DFT results

Br$_{6}$LaNaRb$_{2}$ (No. 14) by r2SCAN+rVV10 -> ΔE$_{hull}$ 39 meV per atom, cohesive energy (E$_{coh}$) 3.67 eV atom⁻¹, density ρ 3.81 g/cm3
CuGa$_{4}$Mg$_{5}$ (No. 123) by r²SCAN -> Mg–Cu nearest-neighbor distance 2.70 Å, Mg–Ga nearest-neighbor distance 2.89 Å
AgSe$_{2}$Y (No. 19), substitutional zirconium impurity at the yttrium site by r2SCAN with HSE06 band edges -> unpaired-spin count for q = +1 0.00, unpaired-spin count for q = 0 1, unpaired-spin count for q = -1 2
marcasite CrSb$_{2}$ by vdW-DF3-opt2 (remark: in its own antiferromagnetic order) -> magnetic moment 0.00 μB per atom [experimental value: CrSb2 (I4/mcm): saturation moment per atom = 0.4 μB (saturation moment)]